| formula | space group | theory | remark | calculated band gap [eV] | expt. |
|---|---|---|---|---|---|
| YLuSbTe | C2/m | HISS | - | 0.00 | - |
| HfSn2TiS8 | C2/m | r2SCANh | - | 1.04 | - |
| C18H10Cl2O2S2 | P-1 | hybrid DFT (HSE06) | - | 1.99 | optical gap = 2.08 eV (295 K, optical spectroscopy) |
| Na3NiSn3O8 | R-3m | hybrid DFT (HSE06) | - | 0.00 | - |
| Y5MgGa4 | P4/mmm | DFT (r2SCAN) | - | 0.00 | - |
| SrFeAl2 | Cmcm | PBEsol+DMFT | not the ground state | 0.00 | - |
| C8H10N6O5 | P21 | hybrid DFT (HSE06) | - | 3.43 | - |
| Ba2Mg2SeS3 | Pmm2 | DSH | - | 3.74 | - |
| Ge2TcO6 | P-31m | hybrid DFT (HSE06) | - | 2.77 | - |
| C6H6INO | P21 | r2SCAN+D3(BJ) | - | 3.58 | - |
| Zn2PN3 | Cmc21 | hybrid DFT (HSE06) | - | 4.20 | band gap = 4.2 eV (powder, N K-edge X-ray emission and absorption spectroscopy) |
| TeOF2 | P21 | hybrid DFT (HSE06) | - | 5.69 | - |